DFT results

orthorhombic intermetallic K3Pt4Au2 (Imma) by r2SCAN => D_calc 11.74 g/cm3, energy relative to competing phases 3 meV atom⁻¹, cohesive energy Ec 3.88 eV atom⁻¹, N(EF) 0.27 per eV per atom
calcite-type magnesium carbonate by PET-MAD-S 1.6 (machine-learned potential) => volume per atom 9.3 A^3/atom; vs experiment: volume = 9.32 Å³/atom (diffraction)
monoclinic strontium actinium copper hydride SrAcCuH6 (C2) by r2SCANh => magnetic moment per atom 0.00 μB per atom
orthorhombic ErSI (Pmmn), temperature: 300 by Boltzmann equation in r2SCAN+rVV10 => direction-averaged lattice contribution to the thermal conductivity at 300 K from Boltzmann transport theory at the r2SCAN level 2.61 W/(m K), r2SCAN BTE phonon thermal conductivity κph in the direction of poorest heat conduction at 300 K 0.49 W/(m K), lattice thermal conductivity anisotropy κ_max/κ_min at 300 K (dispersion-corrected r2SCAN) 8.3, mean phonon Γ/ω (r2SCAN+vdW, 300 K) 1.6 %, r2SCAN BTE coherent share of κ_lat at 300 K 2 %
tetragonal rubidium zinc oxide Rb2ZnO2 (I4/mmm) by r2SCAN+rVV10 => volume per atom 22.4 A^3/atom; vs experiment: Rb2ZnO2 (P21/c): volume = 21.15 Å³/atom (diffraction)
hexagonal intermetallic Hf6PtAl2 (P-62m) by r2SCAN => volume per atom 20.1 A^3/atom
trigonal Tl4V2O7 (thallium pyrovanadate) (P-3m1) by r2SCAN+rVV10 => ΔEf -1.88 eV atom⁻¹
PbLaO2F (Pnma) by r2SCAN+rVV10 => volume per atom 19.5 A^3/atom
Al2Si2O7 (C2/m) by r2SCAN => bulk modulus B 195 GPa
Hg5Re2O10 (P21/c) by r2SCAN+rVV10, averaged at 300 K => direction-averaged hole mass 3.11 mₑ
hexagonal lanthanum palladium arsenide LaPdAs (P63/mmc) by PBEsol => D_calc 8.19 g/cm3, N(EF) 0.19 per eV per atom
hexagonal zirconium palladium hydride Zr5Pd3H (P63/mcm) by a learned potential, Reuss's bound at 300 K, on a structure that the potential relaxed and DFT didn't => Reuss-averaged bulk modulus BR at 300 K (ML potential) 136.8 GPa